{"compound": "ilmenite-type NiMnO3", "space_group": "R-3", "method": "derived from a Pourbaix diagram (r2SCAN+U, with tabulated energies of ions and oxides)", "largest driving force per Ni atom to decompose in water at pH 14 from 0.6 to 1.5 V [eV]": 0.70}